Computed values

r2SCAN meta-GGA run on hexagonal Ta4ZnSiC2 (P-6m2, #187) finished: worst-axis ρ0λ = 27.1 ×10⁻¹⁶ Ω m²
DFT (PBEsol) run on orthorhombic Hf3Ga3Al2 intermetallic (Pmmm, #47), at the lattice parameters of Ti3Ga3Al2 finished: θD^el = 406.7 K
r2SCAN meta-GGA run on hexagonal NdRe2 intermetallic (P63/mmc, #194) finished: reflectance at 450 nm = 58 %, reflectance at 550 nm = 62 %, reflectance at 633 nm = 63 %, reflectance at 650 nm = 63 %
r2SCAN meta-GGA run on rhombohedral hafnium tantalum nitride (HfTaN2) (R-3m, #166) finished: atomic volume = 11.1 A^3/atom
r2SCAN meta-GGA run on hexagonal magnesium nickel iridium boride (Mg3Ni2Ir3B) (P-62m, #189) finished: second-order elastic constant C11 = 291 GPa, second-order elastic constant C12 = 138 GPa, second-order elastic constant C13 = 115 GPa, second-order elastic constant C33 = 276 GPa, second-order elastic constant C44 = 79.5 GPa
HSE06 hybrid DFT run on triclinic barium copper iridium oxide (Ba4CuIr2O9) (P1, #1) finished: calculated Eg^dir = 1.51 eV, calculated band gap including spin-orbit coupling = 1.60 eV
DD-RSH-CAM run on tetragonal perovskite SrZrO3, substitutional Li on the Sr site (remark: further charges may be stable; The perfect crystal gains by a distortion that a defect or a carrier set off in another calculation, so it is probably unstable at 0 K, and these numbers are for the undistorted form) finished: trap level Et − Ev (0/+1) = 1.61 eV, trap depth Ec − Et (0/+1) = 4.87 eV, trap level Et − Ev (-1/0) = 1.91 eV, trap depth Ec − Et (-1/0) = 4.57 eV
r²SCAN+rVV10 run on K2NdHoTe4 (P2/m) finished: heat of formation = -1.66 eV/atom
r2SCAN meta-GGA run on orthorhombic calcium aluminum hafnium oxide (CaAl2HfO6) (Pmn21, #31) finished: ρ_calc = 6.25 g/cm3, cohesive energy per atom = 6.71 eV/atom
r2SCAN meta-GGA run on tetragonal Ba2AgAu4In3 intermetallic (P-4m2, #115) finished: width of the photon-energy range with hyperbolic dispersion = 0.00 eV, mean interband ε″ (800–2500 nm) = 34
r²SCAN+U run on monoclinic MgGe2VO6 (P21/c, #14) finished: n-type DOS effective mass = 0.45 m_e, electron effective density of states (Nc) at 300 K = 7.7e+18 cm^-3, gap to the next-higher conduction band in the same spin channel = 1.29 eV, density of states effective mass of holes = 26 m_e, effective valence band density of states (300 K) = 3.3e+21 cm^-3, energy separation to the next valence band of the same spin = 0.00 eV
r²SCAN+U run on orthorhombic Li2VOF4 (Cmcm, #63) finished: atomic volume = 11.2 A^3/atom
r²SCAN+U+rVV10 run on PbFe2I8 (C2/m) finished: average electron effective mass = 8.50 m_e
r²SCAN+U run on monoclinic cesium uranium chloride (CsUCl4) (C2/c, #15) finished: energy above hull (E_hull) = 65 meV/atom, ρ_calc = 4.02 g/cm3
DFT (PBEsol) run on CdHgS2 (P-4m2), at 4 GPa finished: lowest optical-branch frequency at the BZ center (negative for an imaginary mode) = 13.87 1/cm
HSE06 hybrid DFT run on Hf0.5Zr0.5Se3 (P21/m, #11), random-alloy phase finished: energy gap to the conduction band edge at the zone-boundary point k = (0.5, 0, −0.5) = 1.06 eV, energy gap to the conduction band edge at the zone-boundary point k = (0, 0, 0.5) = 1.32 eV
vdW-DF3-opt2 run on IrO2 (Pa-3) finished: atomic volume = 9.8 A^3/atom [experimental value: IrO2 (P42/mnm): volume 10.68 Å³/atom (diffraction)]
r2SCAN meta-GGA run on cubic rhodium indium antimonide (RhInSb) (F-43m, #216) finished: L* (CIELAB colour) = 76, CIELAB a* (+ red, − green) = 0.00, yellowness (b*) = -4, metric chroma C*ab = 4
DFT-LDA run on tetragonal NiNbAl2 intermetallic (P4/mmm, #123) finished: density of electronic states g(E) within roughly 0.2 eV on either side of the Fermi level = 0.545 states/eV per atom, average electron speed at the Fermi level = 4.135 10⁵ m/s
PET-OMAD-S (machine-learned potential) run on tetragonal Mg2SnSiN4 (I-42m, #121), at 15 gigapascals finished: lattice thermal conductivity (κxx + κyy + κzz)/3 at 300 K = 54.14 W m-1 K-1, lattice thermal conductivity perpendicular to the c axis at 300 K = 58.45 W m-1 K-1, c-axis component of the lattice thermal conductivity tensor at 300 K = 45.51 W m-1 K-1, mean phonon thermal conductivity κph at 300 K, excluding phonon-isotope scattering = 60.80 W m-1 K-1
r²SCAN+rVV10 shifted to the HSE06 gap run on monoclinic C15H11Br2MnN3 (C2/c, #15) finished: direct absorption edge (α = 1 μm⁻¹) = 3.02 eV, calculated excess of the optical onset over the energy gap = 0.24 eV, direct absorption edge (α = 10 μm⁻¹) = 3.87 eV, α at 589 nm (direct transitions only) = 0.00 per μm, ideal PCE at 0.5 μm absorber thickness (direct transitions only) = 1.8 %
r2SCAN meta-GGA run on monoclinic CrVSiO4F (C2/c, #15) finished: ρ_calc = 3.83 g/cm3, decomposition energy (negative if stable) = 81 meV/atom, cohesive energy per atom = 5.81 eV/atom, electronic DOS g(EF) = 0.51 per eV per atom
HSE06 hybrid DFT run on Ce4RhBr5 (C2/m) finished: magnitude of the largest Ce magnetic moment within atomic spheres = 1.24 μB, magnitude of the largest Rh magnetic moment within atomic spheres = 0.17 μB
r2SCAN meta-GGA run on monoclinic niobium phosphide (NbP2) (C2/m, #12), ε_biax = +1% in the (001) plane, all other strains zero finished: strain energy = 3.698 meV/atom, direction-averaged in-plane stress σip (positive for tension) = 3.621 GPa
r2SCAN meta-GGA run on a-Fe64B29Sc7 (remark: a learned potential made the glass) finished: harmonic heat capacity at 500 K = 0.551 J/g·K, harmonic heat capacity at 600 K = 0.563 J/g·K
a dielectric-dependent hybrid + spin-orbit coupling run on Sr0.5Pb0.5Hf0.25Sn0.75O3/SrHf0.75Sn0.25O3 heterostructure, (001) orientation, at the in-plane lattice constant of NdScO3 (remark: this method failed a lab check: barrier for electrons) finished: conduction-band offset (second layer minus the first layer) = 1.367 eV
HSE06 hybrid DFT run on orthorhombic PtGeSe (Pca21, #29) finished: magnetization M = 0.00 μB per atom
r²SCAN+rVV10 run on RbNa4I5 (C2/m) finished: NN Na–I separation = 3.16 Å, NN Rb–I separation = 3.49 Å
Boltzmann equation in r²SCAN run on monoclinic calcium niobium oxide (CaNb2O6) (P21/c, #14) finished: proportion of κL due to wave-like phonon tunnelling at 300 K (Boltzmann equation, r2SCAN) = 16.05 %, κL anisotropy (max/min) at 300 K from the r²SCAN phonon BTE = 1.79, 300 K lattice thermal conductivity (LTC) in the lowest-κ direction from r2SCAN Boltzmann transport calculations = 3.40 W m-1 K-1, mean relative phonon linewidth at 300 K (BTE, r2SCAN) = 2.36 %, isotropic average of the lattice thermal conductivity tensor at 300 K (Boltzmann transport, r2SCAN meta-GGA) = 4.36 W m-1 K-1, direction-averaged κL (r2SCAN, 300 K, 20 nm grains) = 2.66 W m-1 K-1
r2SCAN meta-GGA run on tetragonal hafnium titanium platinum antimonide (HfTi2Pt4Sb4) (I-42m, #121), at T = 600 K finished: size of cubic forces relative to harmonic forces in per cent for classical thermal motion = 21, four-phonon share of heat-carrying phonon scattering in per cent = 6, percentage of lattice thermal conductivity from wave-like tunnelling = 3
DFT (PBEsol) run on PdAuSn4 (P4/mmm) finished: density of electronic states g(E) within roughly 0.4 eV on either side of the Fermi level = 0.431 states/eV per atom, shear modulus (VRH average) = 8.56 GPa, Hill-averaged Young's modulus = 24.85 GPa, elastic modulus C11 = 97.85 GPa, elastic modulus C12 = 86.53 GPa, elastic modulus C13 = 73.95 GPa
HSE06 + spin-orbit coupling run on monoclinic indium selenide (In6Se7) (P21/m, #11) finished: zero-doping Seebeck coefficient at 300 K in the third most conductive principal direction = -168 uV/K, zero-doping Seebeck coefficient at 600 K in the third most conductive principal direction = -176 uV/K, zero-doping Seebeck coefficient at 900 K in the third most conductive principal direction = -214 uV/K